{"formula": "Au2AgPd3In2", "sg": "C222", "xc": "SevenNet-l3i5 (machine-learned potential)", "polycrystalline shear modulus in the Voigt-Reuss-Hill approximation [GPa]": 20.35, "polycrystalline Young's modulus (Hill) [GPa]": 57.83, "ν_VRH": 0.421, "isotropic aggregate V_P [km/s]": 3.473, "transverse elastic wave velocity in the polycrystal [km/s]": 1.286, "elastic Debye temperature θ_D [K]": 166.7}
{"formula": "AlCsTe₂", "sg": "#5", "xc": "PET-OMAD-S (machine-learned potential)", "remark": "doubtful", "polycrystalline shear modulus in the Voigt-Reuss-Hill approximation [GPa]": 2.83, "polycrystalline Young's modulus (Hill) [GPa]": 7.38, "ν_VRH": 0.303, "isotropic aggregate V_P [km/s]": 1.599, "transverse elastic wave velocity in the polycrystal [km/s]": 0.850, "elastic Debye temperature θ_D [K]": 80.13}
{"formula": "Ag₃CuTi₄Zr₄", "sg": "#8", "xc": "PET-OMat-S (machine-learned potential)", "polycrystalline shear modulus in the Voigt-Reuss-Hill approximation [GPa]": 41.09, "polycrystalline Young's modulus (Hill) [GPa]": 108.7, "frequency of the highest optical mode at Γ in the computed cell [cm^-1]": 259.0, "alloy formation enthalpy from the I4mm parent compounds ZrTiAg and ZrTiCu [meV atom⁻¹]": 13.70, "ν_VRH": 0.323, "isotropic aggregate V_P [km/s]": 4.774}
{"formula": "Ni₇Sb", "sg": "#225", "xc": "PET-OMat-S (machine-learned potential)", "polycrystalline shear modulus in the Voigt-Reuss-Hill approximation [GPa]": 66.21, "polycrystalline Young's modulus (Hill) [GPa]": 176.7, "elastic stiffness constant C11 [GPa]": 232.9, "elastic stiffness constant C12 [GPa]": 150.0, "elastic stiffness constant C44 [GPa]": 90.67, "ν_VRH": 0.334}
{"formula": "AuClCs₂I₂Rb₂", "sg": "#10", "xc": "DFT (PBEsol)", "polycrystalline shear modulus in the Voigt-Reuss-Hill approximation [GPa]": 5.30, "polycrystalline Young's modulus (Hill) [GPa]": 13.73, "frequency of the highest optical mode at Γ in the computed cell [cm^-1]": 113.7, "alloy formation enthalpy from the P2/m parent compounds Rb₄AuI₂Cl and Cs₄AuI₂Cl [meV atom⁻¹]": 7.699, "ν_VRH": 0.296, "isotropic aggregate V_P [km/s]": 2.099}
{"formula": "As₄GeHg₂Si", "sg": "#82", "xc": "PET-OMat-S (machine-learned potential)", "polycrystalline shear modulus in the Voigt-Reuss-Hill approximation [GPa]": 26.18, "polycrystalline Young's modulus (Hill) [GPa]": 67.60, "elastic stiffness constant C11 [GPa]": 79.68, "elastic stiffness constant C12 [GPa]": 41.74, "elastic stiffness constant C13 [GPa]": 42.50, "elastic stiffness constant C33 [GPa]": 72.31}
{"formula": "AlInMn₂N", "sg": "#123", "xc": "SevenNet-l3i5 (machine-learned potential)", "polycrystalline shear modulus in the Voigt-Reuss-Hill approximation [GPa]": 25.16, "polycrystalline Young's modulus (Hill) [GPa]": 69.79, "elastic stiffness constant C11 [GPa]": 199.7, "elastic stiffness constant C12 [GPa]": 136.2, "elastic stiffness constant C13 [GPa]": 62.30, "elastic stiffness constant C33 [GPa]": 102.5}
{"formula": "GaSBr", "sg": "Pmn21", "xc": "MACE-MPA-0+D3(BJ) (machine-learned potential)", "polycrystalline shear modulus in the Voigt-Reuss-Hill approximation [GPa]": 10.97, "polycrystalline Young's modulus (Hill) [GPa]": 27.14, "ν_VRH": 0.237}
{"formula": "BrIOSr₂", "sg": "#46", "xc": "DFT (PBEsol)", "polycrystalline shear modulus in the Voigt-Reuss-Hill approximation [GPa]": 9.24, "polycrystalline Young's modulus (Hill) [GPa]": 24.98, "frequency of the highest optical mode at Γ in the computed cell [cm^-1]": 461.4, "alloy formation enthalpy from the Ibam parent compounds Sr₂OI₂ and Sr₂OBr₂ [meV atom⁻¹]": 8.712, "ν_VRH": 0.351, "isotropic aggregate V_P [km/s]": 2.966}
{"formula": "AlAuCdTe₃", "sg": "#8", "xc": "GAM", "polycrystalline shear modulus in the Voigt-Reuss-Hill approximation [GPa]": 13.27, "polycrystalline Young's modulus (Hill) [GPa]": 33.87, "ν_VRH": 0.276, "isotropic aggregate V_P [km/s]": 2.735, "transverse elastic wave velocity in the polycrystal [km/s]": 1.521, "elastic Debye temperature θ_D [K]": 154.6}
{"formula": "Au7Co", "sg": "Fm-3m", "case": "on the lattice of Ir7Co", "xc": "HSE06 hybrid DFT", "remark": "doubtful", "polycrystalline shear modulus in the Voigt-Reuss-Hill approximation [GPa]": 63.12, "polycrystalline Young's modulus (Hill) [GPa]": 180.4, "ν_VRH": 0.429, "isotropic aggregate V_P [km/s]": 4.844, "transverse elastic wave velocity in the polycrystal [km/s]": 1.712, "elastic Debye temperature θ_D [K]": 241.2}
{"formula": "HfLaO₆Sb", "sg": "#149", "xc": "DFT (PBEsol)", "polycrystalline shear modulus in the Voigt-Reuss-Hill approximation [GPa]": 55.35, "polycrystalline Young's modulus (Hill) [GPa]": 146.4, "elastic stiffness constant C11 [GPa]": 256.3, "elastic stiffness constant C12 [GPa]": 129.5, "elastic stiffness constant C13 [GPa]": 96.03}
{"formula": "I₄Li₂Mg", "sg": "#65", "xc": "vdW-DF2", "polycrystalline shear modulus in the Voigt-Reuss-Hill approximation [GPa]": 11.89, "polycrystalline Young's modulus (Hill) [GPa]": 29.86, "ν_VRH": 0.256, "isotropic aggregate V_P [km/s]": 3.006, "transverse elastic wave velocity in the polycrystal [km/s]": 1.721}
{"formula": "Ag2CaSiSSe3", "sg": "Cm", "xc": "PET-OMat-S (machine-learned potential)", "polycrystalline shear modulus in the Voigt-Reuss-Hill approximation [GPa]": 9.98, "polycrystalline Young's modulus (Hill) [GPa]": 27.72, "ν_VRH": 0.388, "isotropic aggregate V_P [km/s]": 3.528, "transverse elastic wave velocity in the polycrystal [km/s]": 1.508, "elastic Debye temperature θ_D [K]": 171.0}
{"formula": "CuHfSc₂", "sg": "#123", "xc": "PET-OMat-S (machine-learned potential)", "polycrystalline shear modulus in the Voigt-Reuss-Hill approximation [GPa]": 37.80, "polycrystalline Young's modulus (Hill) [GPa]": 97.62, "elastic stiffness constant C11 [GPa]": 125.8, "elastic stiffness constant C12 [GPa]": 54.25, "elastic stiffness constant C13 [GPa]": 59.09, "elastic stiffness constant C33 [GPa]": 106.1}
{"formula": "AlTi₃", "sg": "#223", "xc": "DFT (PBEsol)", "polycrystalline shear modulus in the Voigt-Reuss-Hill approximation [GPa]": 55.69, "polycrystalline Young's modulus (Hill) [GPa]": 144.5, "elastic stiffness constant C11 [GPa]": 207.0, "elastic stiffness constant C12 [GPa]": 75.15, "elastic stiffness constant C44 [GPa]": 49.75, "ν_VRH": 0.298, "observed": "AlTi3 (P63/mmc): shear modulus 59 GPa, Poisson's ratio 0.31 (polycrystal, 298 K); AlTi3 (α2, P63/mmc): Young's modulus 145 GPa"}
{"formula": "N₃TaV₂", "sg": "#186", "xc": "MACE-MPA-0 (machine-learned potential)", "remark": "doubtful: it relaxed to a cell whose proportions differ from the given one's by over 8%", "polycrystalline shear modulus in the Voigt-Reuss-Hill approximation [GPa]": 12.33, "polycrystalline Young's modulus (Hill) [GPa]": 36.25, "elastic stiffness constant C11 [GPa]": 216.7, "elastic stiffness constant C12 [GPa]": 203.9, "elastic stiffness constant C13 [GPa]": 185.8, "elastic stiffness constant C33 [GPa]": 234.7}
{"formula": "kesterite-type Cu₂GeSe₄Zn", "xc": "DFT (PBEsol)", "polycrystalline shear modulus in the Voigt-Reuss-Hill approximation [GPa]": 29.46, "polycrystalline Young's modulus (Hill) [GPa]": 77.47, "elastic stiffness constant C11 [GPa]": 94.50, "elastic stiffness constant C12 [GPa]": 57.54, "elastic stiffness constant C13 [GPa]": 57.60, "elastic stiffness constant C33 [GPa]": 93.60}
{"formula": "SSc₂Te", "sg": "#160", "xc": "PET-OMat-S (machine-learned potential)", "polycrystalline shear modulus in the Voigt-Reuss-Hill approximation [GPa]": 48.55, "polycrystalline Young's modulus (Hill) [GPa]": 121.3, "elastic stiffness constant C11 [GPa]": 131.7, "elastic stiffness constant C12 [GPa]": 41.45, "elastic stiffness constant C13 [GPa]": 57.60, "elastic stiffness constant C33 [GPa]": 153.6}
{"formula": "PRbZn", "sg": "#129", "xc": "DFT (PBEsol)", "polycrystalline shear modulus in the Voigt-Reuss-Hill approximation [GPa]": 17.59, "polycrystalline Young's modulus (Hill) [GPa]": 42.88, "elastic stiffness constant C11 [GPa]": 76.76, "elastic stiffness constant C12 [GPa]": 15.60, "elastic stiffness constant C13 [GPa]": 13.49, "elastic stiffness constant C33 [GPa]": 24.37}
{"formula": "Au₃Mn", "sg": "#139", "xc": "PET-OMat-S (machine-learned potential)", "polycrystalline shear modulus in the Voigt-Reuss-Hill approximation [GPa]": 24.65, "polycrystalline Young's modulus (Hill) [GPa]": 69.29, "elastic stiffness constant C11 [GPa]": 139.3, "elastic stiffness constant C12 [GPa]": 109.0, "elastic stiffness constant C13 [GPa]": 115.6, "elastic stiffness constant C33 [GPa]": 142.4}
{"formula": "CaLa₂O₆Zr", "sg": "#146", "xc": "r2SCAN meta-GGA", "polycrystalline shear modulus in the Voigt-Reuss-Hill approximation [GPa]": 57.32, "polycrystalline Young's modulus (Hill) [GPa]": 147.1, "elastic stiffness constant C11 [GPa]": 239.3, "elastic stiffness constant C12 [GPa]": 117.1, "elastic stiffness constant C13 [GPa]": 64.39}
{"formula": "CdMg₂Se₅Zn₂", "sg": "#119", "xc": "MACE-MPA-0 (machine-learned potential)", "polycrystalline shear modulus in the Voigt-Reuss-Hill approximation [GPa]": 18.65, "polycrystalline Young's modulus (Hill) [GPa]": 49.49, "elastic stiffness constant C11 [GPa]": 79.28, "elastic stiffness constant C12 [GPa]": 22.41, "elastic stiffness constant C13 [GPa]": 40.58, "elastic stiffness constant C33 [GPa]": 63.07}
{"formula": "As₄B₃Ga₃Sb₂", "sg": "#156", "xc": "PET-OMat-S (machine-learned potential)", "polycrystalline shear modulus in the Voigt-Reuss-Hill approximation [GPa]": 41.60, "polycrystalline Young's modulus (Hill) [GPa]": 104.9, "elastic stiffness constant C11 [GPa]": 120.0, "elastic stiffness constant C12 [GPa]": 36.10, "elastic stiffness constant C13 [GPa]": 49.29, "elastic stiffness constant C33 [GPa]": 160.1}
{"formula": "CuHfZn", "sg": "#189", "xc": "PET-OMAD-S (machine-learned potential)", "polycrystalline shear modulus in the Voigt-Reuss-Hill approximation [GPa]": 49.76, "polycrystalline Young's modulus (Hill) [GPa]": 132.1, "elastic stiffness constant C11 [GPa]": 193.3, "elastic stiffness constant C12 [GPa]": 72.97, "elastic stiffness constant C13 [GPa]": 119.0, "elastic stiffness constant C33 [GPa]": 142.5}
{"formula": "AgIO₂Sr₂", "sg": "#166", "xc": "SevenNet-l3i5+D3(BJ) (machine-learned potential)", "polycrystalline shear modulus in the Voigt-Reuss-Hill approximation [GPa]": 16.89, "polycrystalline Young's modulus (Hill) [GPa]": 45.72, "elastic stiffness constant C11 [GPa]": 80.69, "elastic stiffness constant C12 [GPa]": 41.91, "elastic stiffness constant C13 [GPa]": 32.67, "elastic stiffness constant C33 [GPa]": 93.35}
{"formula": "Al₄In₂N₃P₃", "sg": "#8", "xc": "MACE-MPA-0 (machine-learned potential)", "polycrystalline shear modulus in the Voigt-Reuss-Hill approximation [GPa]": 35.19, "polycrystalline Young's modulus (Hill) [GPa]": 94.67, "ν_VRH": 0.345, "isotropic aggregate V_P [km/s]": 6.146, "transverse elastic wave velocity in the polycrystal [km/s]": 2.988, "elastic Debye temperature θ_D [K]": 391.9}
{"formula": "spinel Sn3N4", "sg": "Fd-3m", "xc": "DFT (PBEsol)", "polycrystalline shear modulus in the Voigt-Reuss-Hill approximation [GPa]": 98.34, "polycrystalline Young's modulus (Hill) [GPa]": 248.8, "elastic stiffness constant C11 [GPa]": 263.4, "elastic stiffness constant C12 [GPa]": 133.0, "elastic stiffness constant C44 [GPa]": 129.5, "ν_VRH": 0.265, "observed": "shear modulus 64 GPa (γ, spinel, nanoindentation)"}
{"formula": "Cu2MnCl4", "sg": "I-4", "xc": "PET-OMat-S (machine-learned potential)", "polycrystalline shear modulus in the Voigt-Reuss-Hill approximation [GPa]": 8.38, "polycrystalline Young's modulus (Hill) [GPa]": 22.15, "elastic stiffness constant C11 [GPa]": 26.92, "elastic stiffness constant C12 [GPa]": 17.42, "elastic stiffness constant C13 [GPa]": 17.50, "elastic stiffness constant C33 [GPa]": 27.90}
{"formula": "CuNiP₂Sr₂", "sg": "#187", "xc": "SevenNet-l3i5 (machine-learned potential)", "polycrystalline shear modulus in the Voigt-Reuss-Hill approximation [GPa]": 34.67, "polycrystalline Young's modulus (Hill) [GPa]": 89.18, "elastic stiffness constant C11 [GPa]": 133.3, "elastic stiffness constant C12 [GPa]": 49.93, "elastic stiffness constant C13 [GPa]": 44.11, "elastic stiffness constant C33 [GPa]": 93.13}
{"formula": "CaAl2Ge2O8", "sg": "P-3", "xc": "rigid-ion Morse (force field)", "polycrystalline shear modulus in the Voigt-Reuss-Hill approximation [GPa]": 43.00, "polycrystalline Young's modulus (Hill) [GPa]": 113.2, "elastic stiffness constant C11 [GPa]": 179.5, "elastic stiffness constant C12 [GPa]": 92.93, "elastic stiffness constant C13 [GPa]": 52.73, "elastic stiffness constant C33 [GPa]": 172.9}
{"formula": "BeHg3S4", "sg": "I-42m", "xc": "PET-OMat-S+D3(BJ) (machine-learned potential)", "polycrystalline shear modulus in the Voigt-Reuss-Hill approximation [GPa]": 22.61, "polycrystalline Young's modulus (Hill) [GPa]": 60.84, "elastic stiffness constant C11 [GPa]": 85.42, "elastic stiffness constant C12 [GPa]": 56.82, "elastic stiffness constant C13 [GPa]": 56.21, "elastic stiffness constant C33 [GPa]": 81.51}